compound, symmetry, system, functional, result, measured
gallium arsenide, P42/mnm, -, HSE, mean atomic volume 24.2 Å³ per atom, GaAs (F-43m): volume = 22.59 Å³/atom (diffraction)
C, Fd-3m, As on C's site next to a vacancy of C, HSE, "pair binding energy for p-type limit, E_F = E_v (> 0 is attractive) 4.44 eV; pair binding energy for E_F = E_v + E_g/2 (> 0 is attractive) 8.46 eV; pair binding energy for n-type limit, E_F = E_c (> 0 is attractive) 10.39 eV; pair binding energy for neutral pair from neutral constituents (> 0 is attractive) 10.00 eV", -